N has no positive first electron affinity: its atomic anion is unbound.

The measured first electron affinity of O is 1.46 eV.

The first electron affinity of F is 3.40 eV.

Ne has no positive first electron affinity: its atomic anion is unbound.

The element Na has a first electron affinity of 0.55 eV.

The first electron affinity of Mg is not positive, as its atom forms no stable anion.